DFT results

Formula	Space group	Case	Method	Remark	Result	experimental value
Zr3IrPt2Zn3	P-62m	-	r²SCAN	metallic, and in good metals electrons carry most of the heat	B/G ratio 4.15; v_l 4.03 km s⁻¹; transverse sound velocity 1.72 km s⁻¹; average speed of sound 1.94 km s⁻¹; Debye temp. 224 K; lower limit of lattice thermal conductivity 0.62 W/m·K	-
Ba2Hf3O8	C2/m, No. 12	at 300 kelvin	r²SCAN	-	lattice thermal conductivity (k_L) 5.5 W/m·K; isotopically pure κ_ph 5.5 W/m·K; lattice thermal conductivity of a polycrystal with 100 nm grains 3.4 W/m·K; phonon thermal diffusivity D_ph 2.7 mm²/s; volumetric heat capacity at constant volume 2.03 MJ/(m³ K); anharmonic linewidth/frequency (heat-capacity-weighted, %) 2.2	-
ScGa(BO3)2	R-3, No. 148	-	phonons at Γ and the response to a field (r²SCAN)	-	zero-frequency dielectric constant ε(0) given to AMSET 11.7; effective phonon energy for polar optical scattering 74 meV	-
GeSiON2	Cm	-	r²SCAN	-	index of refraction for b-polarized light 1.816; refractive index n for polarisation along θ = 84° from z, φ = 0° from x 1.882; refractive index n for polarisation along θ = 6° from z, φ = 180° from x 1.922	-
ZnGe(PO4)2	C2/m, No. 12	-	r²SCAN	-	Fröhlich coupling constant α for electrons 2.84; E_b (electron polaron) 159 meV; electron polaron mass 0.80 m_e; hole Fröhlich coupling constant 5.51; effective LO phonon energy ħω_LO 54 meV	-
LaAgZn	C2/m, No. 12	-	r²SCAN	-	La 5d projected DOS at the Fermi level (states/eV per La atom) 1.21; La 4f projected DOS at the Fermi level (states/eV per La atom) 0.14; Ag 4d projected DOS at the Fermi level (states/eV per Ag atom) 0.048; Zn 3d projected DOS at the Fermi level (states/eV per Zn atom) 0.008	-
Mo2RhIr	Pmm2, No. 25	-	r²SCAN	-	atomic volume 14.6 Å³ per atom	-
LuGaO3	P6_3cm, No. 185	-	r²SCAN	-	m_h* (ab plane) 7.5 m_e; m_h* along c 4.0 m_e	-
rock-salt CaO	Fm-3m	Ir substituting for Ca, 1 in 16	r²SCAN	doubtful: differences from other cells or methods may come from unequal k-meshes, smearings or other settings	maximum local spin moment 0.664 μB	-
Ce3Al2I2	C2/m	-	r²SCAN+rVV10	-	magnetic moment 0.65 Bohr magnetons per atom	-
C13H11N3O2Os	P-1, No. 2	-	r²SCAN+rVV10	-	atomic volume 9.8 Å³ per atom	-
amorphous Sb33Ge7S50Se10	-	-	r²SCAN+rVV10	a learned potential made the glass; its conductivities tend to be high	Cahill-Pohl minimum thermal conductivity at 300 K 0.31 W/m·K; high-T Cahill-Watson-Pohl minimum thermal conductivity 0.32 W/m·K; P-wave velocity V_P 2.52 km s⁻¹; transverse speed of sound 1.40 km s⁻¹	-
ZnBeSe2	I-42d	-	r²SCAN	-	Raman shift Δν̃ of the most intense peak 189 cm⁻¹; integrated intensity of the strongest Raman line as a percentage of the total 38; absolute Raman scattering efficiency of the strongest line 210 ×10⁻⁹ per cm per sr; summed Raman efficiency ΣS_i (all peaks) 560 ×10⁻⁹ per cm per sr; mean optical dielectric constant 5.99	-
La2GaTe	P4/mmm	-	r²SCAN+rVV10	-	unscreened Drude plasma energy 3.18 eV; lowest of the three principal unscreened plasma energies 2.93 eV; lowest plasmon energy 11.40 eV; solar energy absorption of an opaque layer 53 %; visible light transmission (VLT) through a 10 nm film 45 %; hyperbolic spectral bandwidth Δ(ħω) 0.00 eV	-
Hf5IrIn4	P4/mmm, No. 123	-	PET-OMat-S (machine-learned potential)	-	C44 68.88 GPa; Poisson's ratio (Voigt–Reuss–Hill average) 0.312; longitudinal acoustic velocity (polycrystalline average) 3.702 km s⁻¹; transverse elastic wave velocity in the polycrystal 1.936 km s⁻¹; Debye temperature from elastic wave velocities 234.4 K	-
RbLaTeCl2	Cmcm, No. 63	-	r²SCAN+SOC	-	r2SCAN gap with SOC 1.37 eV	-
MgAl2O4	C2/m, No. 12	-	r²SCAN	-	compression modulus 129 GPa	MgAl2O4 (spinel, Fd-3m): bulk modulus = 197.9 GPa (298 K, adiabatic, from single-crystal constants)
RbFeS2O8	P-3, No. 147	-	HSEsol	not the ground state	theoretical widest DOS gap near the Fermi level E_F 3.658 eV; theoretical HOMO-LUMO gap 3.658 eV; maximum local spin moment 4.235 μB	-
NaMnCrF6	P321, No. 150	-	r²SCAN+U	-	n(Mn 3d) per atom summed over filled states 5.1; centre of gravity of the occupied Mn 3d states with respect to the top of the valence band -1.63 eV; n(Cr 3d) per atom summed over filled states 3.9; centre of gravity of the occupied Cr 3d states with respect to the top of the valence band -2.55 eV; n(F 2p) per atom summed over filled states 5.7; centre of gravity of the occupied F 2p states with respect to the top of the valence band -4.23 eV	-
Mg2NCl	R-3m	-	a hybrid's calculation of manganese's light (HSE06 ΔSCF on r²SCAN+U's structure, scaled to measurement)	-	emission energy E_em of Mn²⁺ 1.93 eV	-
MnSbTe2I	C2/m, No. 12	-	r²SCAN+rVV10 shifted to the HSE06 gap	-	RI at 589 nm (30° from the c axis) 3.61; real part of the refractive index at 589 nm with the electric field 29° off the a axis 5.16; real part of the refractive index for E ∥ b at 589 nm 5.42	-
Nb2O2(Se2O5)(SeO3)2	Pc	F on O's site, site 2a at 0.59 0.1 0.33	HSE06	-	trap level E_t − E_v (1+/1-) 2.80 eV; trap depth E_c − E_t (1+/1-) 0.92 eV	-
Cu3Au-type NaPb3	-	-	Eliashberg theory (on r²SCAN's linear response, with PBEsol's spin-orbit correction)	-	electronic heat capacity coefficient calculated with r2SCAN, after any correction for spin-orbit interaction 12.61 mJ/(mol K²); anisotropic Eliashberg T_c (r2SCAN, with any spin-orbit correction) 6.6 K; r2SCAN e-ph coupling parameter λ (incl. SOC correction, if any) 1.47; r2SCAN-based isotropic Migdal–Eliashberg critical temperature corrected for spin-orbit interaction where applicable 6.5 K; r2SCAN Fermi-surface spread of the superconducting gap Δ_k, including any spin-orbit correction 16 %; defect-free London length λ_L calculated with r2SCAN, including the spin-orbit correction if any 56 nm	-
Zr4AuC3	P6_3/mmc, No. 194	-	r²SCAN	-	worst-axis resistivity scaling figure of merit ρ_0 × λ 28.0 ×10⁻¹⁶ Ω m²; current spin polarisation P 0.0 %	-
Zr3Nb2Ge3	P6_3/mcm, No. 193	-	r²SCAN	-	plasma frequency 2.60 eV; rms band velocity at the Fermi level 2.94 ×10⁵ m/s; ρλ 24.1 ×10⁻¹⁶ Ω m²; lowest free-carrier plasma energy 2.04 eV; maximum plasma frequency 3.46 eV; ρ × λ (best axis) 17.0 ×10⁻¹⁶ Ω m²	-
PtAg2CuIn2	P3m1, No. 156	-	r²SCAN	-	theoretical density 11.21 g/cc; average nearest-neighbor distance 2.757 Å; cell length a 4.610 Å; unit-cell edge length c 5.669 Å; Pt-site bond length averaged over the 14 nearest neighbours 3.022 Å	-
K2SnAs2	Ibam	-	HSE06	-	theoretical smallest direct gap 1.86 eV; theoretical energy gap including spin-orbit interaction 1.72 eV; theoretical direct band gap with SOC 1.79 eV	-
CsHgAsO4	P-1, No. 2	-	r²SCAN shifted to the HSE06 gap	-	RI at 589 nm (35° from the c axis) 1.75; n (λ = 589 nm, E at 30° to b) 1.75; real part of the refractive index at 589 nm with the electric field 24° off the a axis 1.88	-
SrNi3As2	C2/m, No. 12	-	r²SCAN	-	elastic stiffness constant C44 48.9 GPa; elastic stiffness constant C55 52.0 GPa; elastic stiffness constant C66 18.3 GPa; elastic stiffness constant C15 -14.5 GPa; elastic stiffness constant C25 9.6 GPa; elastic stiffness constant C35 9.5 GPa	-
Ni(C2H8N2)(C2O4)	C2/m	-	r²SCAN+rVV10	-	nitrogen phonon band centre 652 cm⁻¹; hydrogen phonon band centre 1761 cm⁻¹; nickel phonon band centre 221 cm⁻¹; carbon phonon band centre 893 cm⁻¹; oxygen phonon band centre 515 cm⁻¹	-
PdCu6Sn	P-6m2	-	r²SCAN	-	avg. Bader charge (Pd) -0.42 e; avg. Bader charge (Cu) 0.02 e; avg. Bader charge (Sn) 0.31 e	-
YAgOTe	P4/nmm	-	HSE06+SOC	-	Seebeck coefficient along a at zero doping and T = 900 K 630 μV K⁻¹; S_c (undoped, 900 K) -1039 μV K⁻¹	-